Calculated properties

With r2SCAN, harmonic, we obtain for Mg<sub>2</sub>C<sub>3</sub> in C2/m a first phonon band gap edge ratio from r2SCAN (upper/lower, 1 when there is no gap) of 1.09, a r2SCAN zero-point vibrational energy of 93.3 meV atom⁻¹ and a r2SCAN vibrational entropy at 298 K of 74.5 J/(mol K).

Calculations on WMo<sub>2</sub>Fe in Cmm2 with r2SCAN yield an E<sub>hull</sub> of 100 meV atom⁻¹, a cohesion energy of 5.88 eV atom⁻¹, an electronic DOS g(E<sub>F</sub>) of 0.53 per eV per atom, a band value of the electronic specific heat coefficient of 5.00 mJ/(mol K²), a ρ of 12.09 g/cm3 and a DFT+SOC formation energy of 0.101 eV atom⁻¹.

With PBEsol+DMFT, we obtain for MgNi2Si2 in Cmcm an electronic specific-heat coefficient γ of 4.295 mJ/(mol K²).

Calculations on CaWO4 in I41/a with PBEsol yield a softest optical mode frequency at q = 0 (negative if unstable) of 73.05 cm^-1, a direction-averaged CLTE at 300 K of 10.65 ppm/K, a thermodynamic Grüneisen parameter γ<sub>th</sub> at 300 K of 1.061, an isobaric heat capacity at 300 K of 114.60 J/(mol K) and a S(298.15 K) of 129.90 J/(mol K). Measurements on it find a linear thermal expansion coefficient of 14.1 10⁻⁶/K (scheelite, polycrystal, 298 to 1123 K, dilatometry), a Grüneisen parameter of 1.13 (tetragonal, 295 K, Hill average of measured adiabatic single-crystal elastic constants), a heat capacity of 114.1 J/(mol K) (single crystal, 298.15 K, adiabatic calorimetry) and a standard entropy of 126 J/(mol K) (tetragonal).